Simulation summary

[r2SCAN+rVV10] tetragonal ordered Cs0.5Rb0.5EuSb (P4mm): quadrupole coupling size (Rb) = 1.90 MHz, highest NQR line (Rb) = 0.948 MHz, field gradient Vzz (Eu) = 5.58 ×10²¹ V/m², field gradient's asymmetry (Eu) = 0.07, quadrupole coupling size (Eu) = 122 MHz, highest NQR line (Eu) = 36.5 MHz
[HSE] BaNiRhP2 (I-4m2): bulk modulus = 74 GPa
[r2SCAN+rVV10] monoclinic LiAsTe2 (Cc): electrons per atom (filled shells, Te 5p) = 4.4, band centre from the valence band top (filled shells, Te 5p) = -2.19 eV
[r2SCAN+rVV10] melt-quenched amorphous Sb23Ag20S50Se7 (remark: a learned potential made the glass): harmonic heat capacity (100 K) = 0.232 J/(g K), harmonic heat capacity (150 K) = 0.280 J/(g K), harmonic heat capacity (200 K) = 0.305 J/(g K), harmonic heat capacity (250 K) = 0.319 J/(g K), harmonic heat capacity (300 K) = 0.328 J/(g K), harmonic heat capacity (400 K) = 0.337 J/(g K)
[r²SCAN] monoclinic BaLaGaO4 (P21/m): energy of formation = -2.90 eV/atom
[evGW@r2SCAN] hexagonal tungsten diselenide (P-6m2): calculated band gap = 1.97 eV; vs observed: WSe2 (P-6m2): optical gap 1.74 eV (film, 1 layer, 12 K, micro-photoluminescence)
[r2SCAN+U] Mn4SiO7 (P63): isochoric specific heat at 298 K = 0.619 J/(g K)
[PBEsol+DMFT] Ni2PtMn (Pmmm): largest lasting moment of a d shell in the paramagnet = 3.453 μB, largest instantaneous moment of a d shell = 3.635 μB
[r²SCAN] La2Au5Zn5 (Pmmm): permittivity at 633 nm (ε1) = -11, permittivity at 633 nm (ε2) = 16
[r2SCAN+rVV10] AgAlS2(110) [I-42d] on a HfSiO4(101) [I41/amd] substrate: work of separation = 1.21 J/m², shortest distance across = 1.83 Å, interface dipole = 1.92 eV
[r2SCAN+rVV10] monoclinic ordered Ga0.875Al0.125Sb0.5As0.5(41-2) surface (Pm): surface energy = 0.75 J/m2
[r²SCAN] Sc6GaP2 (Immm): mean Bader charge (Sc) = 1.08 e, mean Bader charge (Ga) = -2.23 e, mean Bader charge (P) = -2.12 e